Computed values

With r2SCAN, we obtain for ScRu2Ge (#123) a volume of 15 Å³ per atom.
Calculations on MgLiVO4 (Cmcm) (at 5 GPa) with PBEsol yield a volume of 10 Å³ per atom. Measurements on MgLiVO4 (Cmcm) at ambient pressure find a volume of 10.80 Å³/atom (293 K, diffraction).
Calculations on ordered HgSe0.75Te0.25 (#160) (+2% biaxial strain in the (0001) plane) with CHGNet 0.3.0 (machine-learned potential) yield a volume of 32 Å³ per atom.
Calculations on Ag2GeSSe2 (Cmc21) with PET-OMat-S (machine-learned potential) yield a volume of 25 Å³ per atom.
Calculations on Cu8As (#139) with r2SCAN yield a volume of 12 Å³ per atom.
With r2SCAN, we obtain for KGe3SbO9 (#188) a volume of 15 Å³ per atom.
With HSE12s+SOC, we obtain for Bi3O (#193) a volume of 24 Å³ per atom.
With r2SCAN, we obtain for HfZrTiNi2Pd2As4 (#6) a volume of 17 Å³ per atom.